{"formula": "MnFe₂Sn₃", "sg": "Cmmm", "xc": "DFT-r2SCAN", "shear modulus μ [GPa]": 52}
{"formula": "ZrSi2-type hafnium digermanide", "case": "+2% strain applied along the [001] axis", "expt.": "HfGe2 (Cmcm): a = 3.815, b = 15.004, c = 3.78 Å (diffraction, on the paper's own axes)", "xc": "DFT-r2SCAN", "lattice constant a [Å]": 3.765, "b-axis length [Å]": 14.94, "c-axis lattice parameter [Å]": 3.828, "calculated density [g/cm3]": 9.989, "average nearest-neighbor distance [Å]": 2.689, "shortest Ge–X distance (X in the first shell) [Å]": 2.608}
{"formula": "Hf₂W₂C₃", "sg": "C2/m", "xc": "DFT-r2SCAN", "C44 [GPa]": 139, "C55 [GPa]": 65.7, "C66 [GPa]": 201, "C15 [GPa]": 75.5, "C25 [GPa]": 11.1, "C35 [GPa]": 54.8}
{"formula": "Ba₂CeReO₆", "sg": "C2/m", "xc": "DFT-HSE06", "calculated band gap E_g [eV]": 1.4}